Computed values

1. InHf4N3 in P-6m2: r2SCAN atomic volume 14 Å^3/atom
2. monoclinic Y$_4$LaAs$_5$ in #12: r2SCAN+rVV10 atomic volume 25 Å^3/atom
3. MgCdZn2O4 in R3m, +3% biaxial strain in the (11-20) plane: PBEsol atomic volume 13 Å^3/atom
4. orthorhombic Zn$_5$Pd$_2$Ca in #71: r2SCAN atomic volume 17 Å^3/atom
5. cubic CuRh$_2$Si in #225: rev-vdW-DF2 atomic volume 13 Å^3/atom
6. monoclinic SnGeTe$_2$ in #8: vdW-DF-cx atomic volume 30 Å^3/atom
7. monoclinic Ni$_3$Fe$_2$ in #12: r2SCAN atomic volume 11 Å^3/atom
8. tetragonal Au$_5$SbS$_4$ in #123: r2SCAN+rVV10 atomic volume 21 Å^3/atom
9. rhombohedral Rh$_6$Au$_6$Co$_7$Ag$_7$O$_{26}$ in #148: r2SCAN+U atomic volume 12 Å^3/atom
10. orthorhombic ZnAg$_3$Y$_2$ in #69: r2SCAN atomic volume 21 Å^3/atom
11. trigonal Ag$_3$RbTe$_2$ in #164, ε$_{biax}$ = +0.8% in the (0001) plane: PBEsol atomic volume 34 Å^3/atom; vs expt.: unstrained Ag3RbTe2 (C2/m): volume = 28.47 Å³/atom (diffraction)
12. Ba2YAg5Se6 in C2/m: r2SCAN atomic volume 26 Å^3/atom
13. Ba2Eu2SbAsO in I4mm: r2SCAN+rVV10 atomic volume 30 Å^3/atom
14. monoclinic carbon disulphide (CS$_2$) in #15: PET-OMAD-S+D3(BJ) (machine-learned potential) atomic volume 23 Å^3/atom
15. BaSrRu2O6 in P3m1: r2SCAN atomic volume 14 Å^3/atom
16. monoclinic NiCo$_3$B$_4$ in #6: r2SCAN atomic volume 8 Å^3/atom
17. hexagonal titanium arsenide (TiAs) in #194, pressure: 5 GPa: LDA atomic volume 16 Å^3/atom
18. triclinic Fe$_3$Ca$_2$O$_8$ in #2: r2SCAN+U atomic volume 12 Å^3/atom
19. Co2PtFe4 in I4mm: EAM (force field) (remark: doubtful: it relaxed to a cell whose proportions differ from the given one's by over 8%) atomic volume 12 Å^3/atom
20. triclinic CrMgGd$_2$O$_6$ in #2: r2SCAN+U atomic volume 11 Å^3/atom
21. monoclinic ScSeF in #12: HSE06+D3(BJ) atomic volume 17 Å^3/atom
22. hexagonal Nb$_4$ScS$_8$ in #194: r2SCAN atomic volume 19 Å^3/atom
23. monoclinic Ag$_3$Co$_3$Sb$_4$ in #6: r2SCAN+rVV10 atomic volume 18 Å^3/atom
24. monoclinic C$_{16}$H$_{32}$N$_2$O$_9$ in #5: r2SCAN+rVV10 atomic volume 7 Å^3/atom